Calculated properties

DFT-r2SCAN run on VCo in Pm-3m finished: net spin moment = 0.98 μB per atom
DFT-r2SCAN run on Zr15TcO32 in P1 (remark: the magnetic order is undecided) finished: net spin moment = 0.06 μB per atom
r²SCAN+rVV10 run on GaMoSbSe5 in P21/c finished: net spin moment = 0.00 μB per atom
DFT-r2SCAN run on Mg2CoRuP2 in Ibam finished: net spin moment = 0.00 μB per atom
HSEsol run on Y6Bi17TcO36 in P1 (remark: the magnetic order is undecided) finished: net spin moment = 0.07 μB per atom
DFT-r2SCAN run on MgCdInAsSe2 in P63mc finished: net spin moment = 0.00 μB per atom
DFT-r2SCAN run on HgZn3Te4 in I-42m finished: net spin moment = 0.00 μB per atom
DFT-r2SCAN run on TiNi6Cu in P4/mmm finished: net spin moment = 0.23 μB per atom
r²SCAN+U run on CaCrO3 in P-1 finished: net spin moment = 0.40 μB per atom
optB86b-vdW run on EuSe2 (europium diselenide) in I4/mcm (remark: in its own antiferromagnetic order) finished: net spin moment = 0.00 μB per atom [measured: saturation moment per atom 2.333 μB (tetragonal, single crystal, in a saturating field, 2 K, isothermal magnetisation)]
DFT-r2SCAN run on TiRuSi in Pnma finished: net spin moment = 0.00 μB per atom
r²SCAN+rVV10 run on MgZr4Ni4Cu2Pb4Sn in I-4 finished: net spin moment = 0.00 μB per atom
PBEsol+SOC run on Zr3FeSe6 in R-3 finished: net spin moment = 0.29 μB per atom
r²SCAN+U run on Li3CuFe3O8 in R-3m finished: net spin moment = 0.00 μB per atom
DFT-HSE06 run on MnFe3PtCo in Pmm2, keeping the MnFe3PtPd lattice finished: net spin moment = 2.56 μB per atom
DFT-r2SCAN run on MnGa4Al in I4/mcm finished: net spin moment = 0.00 μB per atom
DFT-r2SCAN run on Cd6MnTe7 in R3m finished: net spin moment = 0.36 μB per atom
OFR2 run on K2FeRuO6 in R3m finished: net spin moment = 0.16 μB per atom
DFT-r2SCAN run on Sc3FeCo8 in R3m finished: net spin moment = 1.10 μB per atom
r²SCAN+rVV10 run on Ag4P3 in R32 finished: net spin moment = 0.00 μB per atom
DFT-r2SCAN run on CrMn2Ni in P4/mmm, uniaxial strain ε = +0.75% along [100] (remark: doubtful) finished: net spin moment = 1.35 μB per atom
DFT-r2SCAN run on HfCoPtZn in F-43m finished: net spin moment = 0.00 μB per atom
DFT-PBEsol run on tetrataenite (FeNi), (110) face, t_film = 5.2 Å finished: net spin moment = 1.74 μB per atom
r²SCAN+U run on NiRhRuO6 in P-31c finished: net spin moment = 0.00 μB per atom
r²SCAN+rVV10 run on CuMoS2 in P1 finished: net spin moment = 0.00 μB per atom
DFT-r2SCAN run on Rh5InAl4 in P4/mmm finished: net spin moment = 0.00 μB per atom
DFT-r2SCAN run on Fe6CN3 in P1 finished: net spin moment = 0.03 μB per atom
r²SCAN+rVV10 run on C8H5NiS5 in P21 finished: net spin moment = 0.05 μB per atom
DFT-r2SCAN run on BeCO3 (beryllium carbonate) in P4122 finished: net spin moment = 0.00 μB per atom
DFT-r2SCAN run on MgAl4Sb5 in I-4 finished: net spin moment = 0.00 μB per atom
DFT-r2SCAN run on Co2Rh9Pt in P4/mmm finished: net spin moment = 0.00 μB per atom
DFT-HSE06 run on Fe7AlN2 in P4/mmm, on the lattice of Fe7InN2 finished: net spin moment = 1.76 μB per atom